Calculated properties

Calculations on tetragonal Cs3MnF7 in P4/mbm with r²SCAN+U yield an elastic constant C11 of 31.0 GPa, an elastic constant C12 of 23.5 GPa, an elastic constant C13 of 20.8 GPa, an elastic constant C33 of 51.2 GPa, an elastic constant C44 of 16.4 GPa and an elastic constant C66 of 15.2 GPa.
Calculations on Y5Rh in C2/m with r²SCAN yield an elastic constant C46 of -5.5 GPa.
Calculations on orthorhombic MgPdAl in Imma with r²SCAN yield an elastic constant C11 of 194 GPa, an elastic constant C12 of 36.5 GPa, an elastic constant C13 of 79.4 GPa, an elastic constant C22 of 232 GPa, an elastic constant C23 of 69.2 GPa and an elastic constant C33 of 187 GPa.
With r²SCAN, we obtain for monoclinic Co4Si5 in P2_1/m an elastic constant C46 of -5.4 GPa.
Calculations on monoclinic Pb4MnSb6S14 in P2_1/c with r²SCAN yield an elastic constant C44 of 19.7 GPa, an elastic constant C55 of 17.6 GPa, an elastic constant C66 of 9.2 GPa, an elastic constant C15 of 5.2 GPa, an elastic constant C25 of 1.6 GPa and an elastic constant C35 of 0.0 GPa.
Calculations on orthorhombic MgPdZn2Ga in Cmcm with r²SCAN yield an elastic constant C11 of 158 GPa, an elastic constant C12 of 33.8 GPa, an elastic constant C13 of 111 GPa, an elastic constant C22 of 158 GPa, an elastic constant C23 of 72.6 GPa and an elastic constant C33 of 137 GPa.
Calculations on monoclinic Ba5Au5Zn2 in C2/m with r²SCAN yield an elastic constant C11 of 41.8 GPa, an elastic constant C12 of 25.6 GPa, an elastic constant C13 of 27.3 GPa, an elastic constant C22 of 55.0 GPa, an elastic constant C23 of 21.9 GPa and an elastic constant C33 of 42.0 GPa.
With r²SCAN+rVV10, we obtain for rhombohedral TlBiPo2 in R-3m an elastic constant C11 of 64.3 GPa, an elastic constant C12 of 16.6 GPa, an elastic constant C13 of 25.5 GPa, an elastic constant C33 of 41.6 GPa, an elastic constant C44 of 30.2 GPa and an elastic constant C14 of 16.8 GPa.
With r²SCAN, we obtain for Cu2TeSe3 in Cc an elastic constant C44 of 18.7 GPa, an elastic constant C55 of 8.4 GPa, an elastic constant C66 of 27.8 GPa, an elastic constant C15 of 3.3 GPa, an elastic constant C25 of -5.1 GPa and an elastic constant C35 of -7.3 GPa.
Calculations on orthorhombic ScTi2Ru in Immm with r²SCAN yield an elastic constant C44 of 63.0 GPa, an elastic constant C55 of 80.3 GPa and an elastic constant C66 of 55.1 GPa.
Calculations on tetragonal Mg4Rh in I4/m with r²SCAN yield an elastic constant C16 of 23.6 GPa.
With r²SCAN, we obtain for monoclinic MgAg4Ga3 in C2/m an elastic constant C11 of 140 GPa, an elastic constant C12 of 60.4 GPa, an elastic constant C13 of 56.4 GPa, an elastic constant C22 of 98.3 GPa, an elastic constant C23 of 68.5 GPa and an elastic constant C33 of 126 GPa.
With r²SCAN+rVV10, we obtain for SrCa2F in Fd-3m an elastic constant C11 of 43.5 GPa, an elastic constant C12 of 17.1 GPa and an elastic constant C44 of 16.3 GPa.
Calculations on Ba3SrAu in Cm with r²SCAN yield an elastic constant C11 of 24.5 GPa, an elastic constant C12 of 6.9 GPa, an elastic constant C13 of 6.0 GPa, an elastic constant C22 of 26.2 GPa, an elastic constant C23 of 7.9 GPa and an elastic constant C33 of 18.5 GPa.
Calculations on tetragonal Zr2TiN3 in I4/mmm with r²SCAN yield an elastic constant C11 of 485 GPa, an elastic constant C12 of 200 GPa, an elastic constant C13 of 122 GPa, an elastic constant C33 of 500 GPa, an elastic constant C44 of 132 GPa and an elastic constant C66 of 218 GPa.
Calculations on AgCuS in Cmcm with r²SCAN yield an elastic constant C44 of 6.5 GPa, an elastic constant C55 of 15.1 GPa and an elastic constant C66 of 20.9 GPa.
Calculations on tetragonal CuInSiSe4 in I-4 with r²SCAN+rVV10 and r²SCAN yield an elastic constant C11 of 62.9 GPa, an elastic constant C12 of 23.3 GPa, an elastic constant C13 of 37.8 GPa, an elastic constant C33 of 59.1 GPa, an elastic constant C44 of 32.7 GPa and an elastic constant C66 of 21.9 GPa.
With r²SCAN+rVV10, we obtain for monoclinic KS3 in P2_1/c an elastic constant C44 of 8.4 GPa, an elastic constant C55 of 5.3 GPa, an elastic constant C66 of 5.1 GPa, an elastic constant C15 of -1.2 GPa, an elastic constant C25 of -0.4 GPa and an elastic constant C35 of 2.3 GPa.
With r²SCAN, we obtain for WRh6Pt in C2/m an elastic constant C44 of 179 GPa, an elastic constant C55 of 137 GPa, an elastic constant C66 of 190 GPa, an elastic constant C15 of -30.1 GPa, an elastic constant C25 of -0.5 GPa and an elastic constant C35 of 29.3 GPa.
With r²SCAN, we obtain for CaCu4Sn2 in I4/mcm an elastic constant C11 of 126 GPa, an elastic constant C12 of 68.3 GPa, an elastic constant C13 of 54.6 GPa, an elastic constant C33 of 218 GPa, an elastic constant C44 of 40.3 GPa and an elastic constant C66 of 12.4 GPa.
With r²SCAN, we obtain for triclinic Ca2Ag5F12 in P-1 an elastic constant C24 of -13.0 GPa, an elastic constant C25 of 4.8 GPa, an elastic constant C26 of 0.2 GPa, an elastic constant C34 of -7.7 GPa, an elastic constant C35 of 5.2 GPa and an elastic constant C36 of 7.0 GPa.
With r²SCAN, we obtain for Na4Cr2O8·3H2O in Fdd2 an elastic constant C11 of 69.5 GPa, an elastic constant C12 of 23.6 GPa, an elastic constant C13 of 26.4 GPa, an elastic constant C22 of 46.2 GPa, an elastic constant C23 of 25.2 GPa and an elastic constant C33 of 51.9 GPa.
Calculations on triclinic Mn3TeO8 in P1 with r²SCAN+U yield an elastic constant C45 of -31.1 GPa, an elastic constant C46 of 4.3 GPa and an elastic constant C56 of 8.4 GPa.
Calculations on triclinic W3TeO12 in P1 with r²SCAN yield an elastic constant C45 of 0.2 GPa, an elastic constant C46 of 0.0 GPa and an elastic constant C56 of -14.5 GPa.
With r²SCAN, we obtain for tetragonal ZrRhPtIn in I-4m2 an elastic constant C11 of 223 GPa, an elastic constant C12 of 158 GPa, an elastic constant C13 of 153 GPa, an elastic constant C33 of 274 GPa, an elastic constant C44 of 77.5 GPa and an elastic constant C66 of 116 GPa.
With r²SCAN, we obtain for monoclinic Ca2IrGe2 in C2/m an elastic constant C44 of 52.2 GPa, an elastic constant C55 of 46.2 GPa, an elastic constant C66 of 47.7 GPa, an elastic constant C15 of -8.9 GPa, an elastic constant C25 of 6.9 GPa and an elastic constant C35 of 1.1 GPa.
Calculations on Gd2WO6 in C2/c with r²SCAN yield an elastic constant C44 of 55.0 GPa, an elastic constant C55 of 67.3 GPa, an elastic constant C66 of 33.9 GPa, an elastic constant C15 of 21.6 GPa, an elastic constant C25 of 6.9 GPa and an elastic constant C35 of 5.9 GPa.
Calculations on ZnAl14Si in Amm2 with r²SCAN yield an elastic constant C11 of 143 GPa, an elastic constant C12 of 63.9 GPa, an elastic constant C13 of 61.9 GPa, an elastic constant C22 of 142 GPa, an elastic constant C23 of 69.7 GPa and an elastic constant C33 of 136 GPa.
With r²SCAN+U, we obtain for cubic CsMnF3 in Pm-3m an elastic constant C11 of 110 GPa, an elastic constant C12 of 47.2 GPa and an elastic constant C44 of 35.3 GPa.
With r²SCAN, we obtain for monoclinic Zr2Cr3Mn in C2/m an elastic constant C44 of 62.1 GPa, an elastic constant C55 of 69.1 GPa, an elastic constant C66 of 58.6 GPa, an elastic constant C15 of -9.7 GPa, an elastic constant C25 of 7.5 GPa and an elastic constant C35 of -19.3 GPa.
In the lab, AgCl (Fm-3m) shows a C11 of 60 GPa (NaCl structure), a C12 of 36.46 GPa (single crystal, 300 K) and a C44 of 6.25 GPa (NaCl structure, single crystal, 298 K). Calculations on chlorargyrite (AgCl) with r²SCAN yield an elastic constant C11 of 70.2 GPa, an elastic constant C12 of 40.7 GPa and an elastic constant C44 of 5.6 GPa.
Calculations on trigonal CrTeSe in P3m1 with r²SCAN+rVV10 yield an elastic constant C11 of 86.7 GPa, an elastic constant C12 of 30.9 GPa, an elastic constant C13 of 30.0 GPa, an elastic constant C33 of 34.9 GPa, an elastic constant C44 of 13.2 GPa and an elastic constant C14 of -6.3 GPa.